1. Bi2S6Sr5Te2 [P-3m1, trigonal]: r2SCAN+rVV10 theoretical least direct gap with spin-orbit coupling 0.47 eV
2. Bi4ClI3O4 [Amm2, orthorhombic]: r2SCAN+rVV10 theoretical least direct gap with spin-orbit coupling 1.46 eV; vs experiment: Bi4ClI3O4 (alloy, P4/nmm): band gap = 1.81 eV (optical absorption edge)
3. Cs2Th2Se5 [Cmce]: r2SCAN+rVV10 theoretical least direct gap with spin-orbit coupling 0.95 eV
4. BaCuLaSe2Te [Pnma, orthorhombic]: r2SCAN+rVV10 theoretical least direct gap with spin-orbit coupling 0.94 eV
5. Cl4Cs2F2Pt [I4/mmm, tetragonal]: r2SCAN+rVV10 theoretical least direct gap with spin-orbit coupling 1.95 eV
6. α-NaFeO2-type SrHfN2 [R-3m]: DFT (r2SCAN) theoretical least direct gap with spin-orbit coupling 1.17 eV
7. Cu2HgSiS4 [I-42m]: DFT (r2SCAN) theoretical least direct gap with spin-orbit coupling 0.66 eV
8. PbTe2Tl2 [R-3m, rhombohedral]: r2SCAN+rVV10 theoretical least direct gap with spin-orbit coupling 0.16 eV
9. Ca6ClNSn2 [Fm-3m, cubic]: r2SCAN+rVV10 theoretical least direct gap with spin-orbit coupling 0.18 eV